{"formula": "TiPt3", "sg": "P63/mmc", "xc": "DFT (r2SCAN)", "volume [Å³/atom]": 15.1, "observed": "TiPt3 (P-3m1): volume = 14.61 Å³/atom (diffraction)"}
{"formula": "Mg4SSeTe2", "sg": "R3m", "xc": "AM05", "remark": "doubtful: it includes the strain energy of another functional's geometry", "energy of formation [eV/atom]": -0.99}
{"formula": "sodium lead protactinium telluride (Na3Pb2PaTe6)", "sg": "C2/m", "xc": "r²SCAN + SOC", "valence spin splitting [meV]": 0.00, "valence spin splitting coefficient α [eV Å]": 0.00, "conduction spin splitting [meV]": 0.00, "conduction spin splitting coefficient α [eV Å]": 0.00}
{"formula": "V4W3Cr2 intermetallic", "sg": "C2/m", "xc": "DFT (r2SCAN)", "calculated band gap with spin-orbit coupling [eV]": 0.00}
{"formula": "NiAs-type aluminium arsenide", "xc": "DFT (r2SCAN)", "volume [Å³/atom]": 18.1, "observed": "AlAs (F-43m): volume = 22.67 Å³/atom (diffraction)"}
{"formula": "manganese cobalt ruthenium arsenide (Mn3Co2RuAs3)", "sg": "Amm2", "xc": "DFT (r2SCAN)", "elastic constant (C11) [GPa]": 225, "elastic constant (C12) [GPa]": 107, "elastic constant (C13) [GPa]": 111, "elastic constant (C22) [GPa]": 175, "elastic constant (C23) [GPa]": 77.2, "elastic constant (C33) [GPa]": 224}
{"formula": "SmB6O8[B(OH)3](OH)5", "sg": "P-1", "xc": "r²SCAN+rVV10", "elastic constant (C24) [GPa]": 0.3, "elastic constant (C25) [GPa]": -0.9, "elastic constant (C26) [GPa]": 6.7, "elastic constant (C34) [GPa]": 8.8, "elastic constant (C35) [GPa]": -11.8, "elastic constant (C36) [GPa]": -5.8}
{"formula": "PtSbSe (110) surface", "sg": "P2_13", "case": "outermost layer Se, subsurface Pt2SbSe", "xc": "DFT (r2SCAN)", "work function [eV]": 5.05}